How well do first-principles methods describe hexagonal close-packed Ru?

Band gap: calculated: TPSS 0.00 eV; DFT (PBEsol) 0.00 eV; DFT-LDA 0.00 eV; r2SCAN meta-GGA 0.00 eV; HSEsol 0.00 eV; HSE06 hybrid DFT 0.00 eV; GW (G0W0@PBE) 0.00 eV; PBEsol+SOC 0.00 eV; r²SCAN-L 0.00 eV; rev-vdW-DF2 0.00 eV; SCAN+rVV10 0.00 eV; GW (G0W0@PBEsol) 0.00 eV; DFT (PBE) 0.00 eV; r²SCAN+D3(BJ) 0.00 eV | measured: 0 eV (a metal, no gap)
Superconducting temperature: calculated: isotropic Eliashberg theory in r²SCAN 1.4 K | measured: 0.49 K (zero field); 0.51 K (hexagonal); 0.5 K (hexagonal); 0.47 K (zero field)
Melting point: calculated: DFT (PBEsol) 2700 K; r2SCAN meta-GGA 2471 K | measured: 2310 °C, or 2583 K (cph); 2333 °C, or 2606 K; 2334 °C, or 2607 K (hexagonal)
C33: calculated: r²SCAN+D3 715 GPa; B3LYP 650 GPa; DFT (PBEsol) 708.1 GPa; BLYP 545 GPa; revPBE 620 GPa; DFT-LDA 733.5 GPa; revTPSS 718 GPa; HSEsol 799 GPa; PET-MAD-S 1.6 (machine-learned potential) 563 GPa; optB88-vdW 632 GPa; DFT (PBE) 642 GPa; PBE0 760 GPa; optB86b-vdW 674 GPa; HSE06 hybrid DFT 754 GPa | measured: 624 GPa
Resistivity at 300 K: calculated: phonons alone in r²SCAN, at 300 K 6.44 μΩ cm | measured: 7.1 μΩ cm (polycrystal, 273 K, handbook value); 7.6 μΩ cm (hexagonal, 298 K)
C11: calculated: B3LYP 575 GPa; LAK 531 GPa; DFT (PBEsol) 630 GPa; DFT (PBE) 568 GPa; HSE06 hybrid DFT 671 GPa; optB88-vdW 560 GPa; GFN1-xTB (tight binding) 411.9 GPa; RPBE 541 GPa; PET-MAD-S 1.6 (machine-learned potential) 470.8 GPa; r2SCAN meta-GGA 610 GPa; PBE+D3 612 GPa; PBE0 682 GPa; r²SCAN+D4 622 GPa; DFT-LDA 658.1 GPa | measured: 563 GPa (hcp, 300 K)
Shear modulus: calculated: OFR2 210 GPa; r²SCAN+D4 213 GPa; rev-vdW-DF2 203 GPa; HSE06 hybrid DFT 234 GPa; r²SCANh 226 GPa; LAK 183 GPa; optB86b-vdW 205 GPa; PBE0 240 GPa; EAM (force field) 192.4 GPa; r2SCAN meta-GGA 209 GPa; DFT (PBE) 196 GPa; DFT (PBEsol) 216 GPa; DFT-LDA 220.4 GPa; PET-MAD-S 1.6 (machine-learned potential) 153.3 GPa | measured: 172 GPa; 172.7 GPa; 173 GPa (hcp); 170 GPa (hcp, 298 K, annealed)
Entropy at 300 K: calculated: PET-OMAD-S (machine-learned potential) 26.82 J/(K mol Ru); r2SCAN meta-GGA 28.01 J/(K mol Ru); DFT (PBEsol) 27.45 J/(K mol Ru); DFT-LDA 27.21 J/(K mol Ru) | measured: 28.9 J/(mol K) (standard entropy, hcp, 298 K); 29 J/(mol K) (standard entropy, 298 K); 6.839 cal/(mol K) (standard entropy, 298.15 K)
Poisson's ratio: calculated: GFN1-xTB (tight binding) 0.224; optB88-vdW 0.246; HSE06+D3 0.236; DFT (PBE) 0.242; LAK 0.241; DFT (PBEsol) 0.244; rev-vdW-DF2 0.243; PBE0 0.233; DFT-LDA 0.247; vdW-DF2 0.242; r2SCAN meta-GGA 0.247; HSE06 hybrid DFT 0.238; revPBE 0.24; vdW-DF-cx 0.243 | measured: 0.25 (hcp, 298 K, annealed)
C12: calculated: r2SCAN meta-GGA 200 GPa; PET-OMAD-S (machine-learned potential) 177.1 GPa; r²SCAN+rVV10 207 GPa; HSE06+D3 229 GPa; vdW-DF-cx 202 GPa; SCAN 207 GPa; optB88-vdW 184 GPa; DFT (PBE) 183 GPa; DFT-LDA 219 GPa; revPBE+D3 199 GPa; DFT (PBEsol) 206.6 GPa; HSE06 hybrid DFT 210 GPa; PBE0 202 GPa; PBE+D3 196 GPa | measured: 188 GPa